r²SCAN+rVV10 run on Lu1 Pm1 Se3 (Cmcm) finished: c-axis hole effective mass = 0.29 mₑ, hole effective mass along the b axis = 1.1 mₑ, effective hole mass parallel to a = 1.4 mₑ
DFT-r2SCAN run on Rh4 Sb3 Sr2 Zr1 (P-4m2) finished: atomic volume = 21.9 Å3/atom
DFT-r2SCAN run on MgNbH4 (P4/mmm) finished: rigidity modulus = 54 GPa, elastic modulus (E) = 138 GPa
DFT-r2SCAN run on cubic HgF2 finished: incompressibility = 105 GPa [expt.: bulk modulus = 94.4 GPa (powder, high-pressure X-ray diffraction)]
rVV10 run on C38H52N2O2 (P-1) finished: hole effective mass m_h* harmonically averaged over directions = 2.603 mₑ
r²SCAN+U run on Ca6 Ni5 O15 (P2_1) finished: formation energy from the elements = -2.00 eV/atom
r²SCAN+rVV10 shifted to the HSE06 gap run on C15H14N2O2S (P-1) finished: zero-frequency electronic refractive index = 1.84, ε_∞ = 3.39, optical constant n at 589 nm = 1.92, long-wavelength birefringence = 0.410, 589 nm birefringence = 0.507, Abbe value = 12
DFT-PBEsol run on HfTa4NbC6 (P3m1) finished: atomic volume = 11.1 Å3/atom
SevenNet-0 (machine-learned potential) run on Co4 Pd5 (I4/mmm) finished: frequency of the lowest Γ-point optical mode (negative values denote imaginary frequencies) = 33.86 cm^-1
PBEsol+DMFT run on Cr1 V5 W2 (I4/mmm), at 6 GPa finished: maximum PM-phase persistent d-shell moment = 0.323 μ_B, instantaneous d-shell moment (maximum over sites) = 2.003 μ_B, QP mass enhancement = 1.225
DFT-r2SCAN run on Al14 Ca11 O32 (C2), neutral O vacancy (V_O), site 4c at 0.22 0.3 0.63, O-rich finished: formation energy E_f = 5.96 eV
DFT-PBEsol run on Ca1 O2 S1 Si1 (P4mm) finished: frequency of the lowest Γ-point optical mode (negative values denote imaginary frequencies) = 200.8 cm^-1
rigid-ion Morse (force field) run on O9 Sr3 Ti2 Zr1 (P-3m1) finished: incompressibility = 170 GPa
DFT-r2SCAN run on Bi1 N11 Ti11 (P4/nmm) finished: formation energy from the elements = -1.80 eV/atom
r²SCAN with HSE06 band edges run on Mg4CdS5 (I-4m2), interstitial H, in the growth that favours it most finished: defect formation enthalpy with the Fermi energy at midgap = 1.70 eV
DFT-r2SCAN run on As4 Be1 Hg1 Si2 (I-4) finished: rigidity modulus = 47 GPa, elastic modulus (E) = 116 GPa
DFT-HSE06 run on CsLi2I3 (P-4m2) finished: calculated bandgap = 5.15 eV
DFT-r2SCAN run on Mg1 Mn1 Pt2 (I4/mmm) finished: lightness (L*) = 81, a* = 3, CIELAB b* = -2, colour coordinate C* (CIELAB) = 3
DFT-PBEsol run on Ag2 Sr1 Y1 (Fm-3m), on the lattice of SrMg2Y finished: DOS near E_F (about ±0.2 eV) = 0.896 states/eV per atom, average v_F = 4.773 10⁵ m/s, ħω_p (directional average) = 4.685 eV, ⟨ρλ⟩ (orientational average) = 12.50 10⁻¹⁶ Ω m²
DFT-HSE06 run on Co1 Mn1 (Pm-3m), +3.6% biaxial strain in the (110) plane (remark: doubtful) finished: frequency of the lowest Γ-point optical mode (negative values denote imaginary frequencies) = 198.9 cm^-1
DFT-r2SCAN run on V3Cr2Ga (P4/mmm) finished: mean Bader basin volume V_Bader of V = 11.7 Å3, mean Bader basin volume V_Bader of Cr = 14.0 Å3, mean Bader basin volume V_Bader of Ga = 16.8 Å3
DFT-r2SCAN run on Hf3 O12 Yb4 (P-1) finished: atomic volume = 12.7 Å3/atom
DFT-r2SCAN run on As1 Be1 Ge1 P1 (I2_12_12_1) finished: average self-force constant of Be = 138 N/m, average self-force constant of Ge = 217 N/m, average self-force constant of As = 197 N/m, average self-force constant of P = 198 N/m
r²SCAN shifted to the HSE06 gap run on P1 Rh1 Te1 (Pca2_1) finished: calculated absorption onset relative to the band gap = 0.62 eV, threshold energy for direct absorption of 10 per micrometer = 1.83 eV, coefficient of direct absorption for 589 nm light = 22 per μm, ideal PCE at 0.5 μm absorber thickness (direct transitions only) = 16.0 %
r²SCAN+rVV10 run on Na3Er2BiTe6 (C2/m) finished: d_NN(Er–Te) = 3.06 Å, d_NN(Bi–Te) = 3.12 Å, d_NN(Na–Te) = 3.18 Å
DFT-HSE06 run on tetragonal SrSnO3, O 1s photoelectron line finished: BE relative to the VBM = 526.41 eV
DFT-r2SCAN run on NASICON-type AgHf2(PO4)3 finished: density ρ = 4.87 g/cm3, ΔE vs. competing phases = -27 meV/atom, E_coh = 6.11 eV/atom
DFT-r2SCAN run on Fe1 Ge1 Ru1 Zr1 (F-43m) finished: frequency of the lowest Γ-point optical mode (negative values denote imaginary frequencies) = 186.6 cm^-1
DFT (LDA) run on Br1 F6 Na1 (R-3m) (remark: without LO-TO splitting) finished: maximum zone-center phonon frequency (no LO-TO splitting) = 585 cm^-1
r²SCAN shifted to the HSE06 gap + spin-orbit coupling run on Ca3BiP (Pmmn) finished: calculated absorption onset relative to the band gap = 0.47 eV, threshold energy for direct absorption of 10 per micrometer = 1.73 eV, coefficient of direct absorption for 589 nm light = 18 per μm, ideal PCE at 0.5 μm absorber thickness (direct transitions only) = 19.4 %
r²SCAN + spin-orbit coupling run on Ni1 Pd1 Si1 (P-62m) (remark: The undoped crystal's own electrons and holes change the coefficient by 10 μV/K or more up to 10²¹ per cm³ at 300 K, up to 10²¹ at 600 K and up to 10²¹ at 900 K, and the second set's often at heavier doping and lower temperature too. Those values hang on the overlap, and on giving electrons and holes the same relaxation time) finished: Seebeck coefficient S_a of the undoped material at 300 K = 5 uV/K, Seebeck coefficient S_a of the undoped material at 600 K = 9 uV/K, Seebeck coefficient S_a of the undoped material at 900 K = 10 uV/K, intrinsic Seebeck coefficient along the c axis at 300 K = 17 uV/K, intrinsic Seebeck coefficient along the c axis at 600 K = 34 uV/K, intrinsic Seebeck coefficient along the c axis at 900 K = 45 uV/K
DFT-r2SCAN run on B3 Ga2 Li2 O9 Rb1 (P2/c), at 300 K finished: median group velocity of heat-carrying phonons = 2.2 km s⁻¹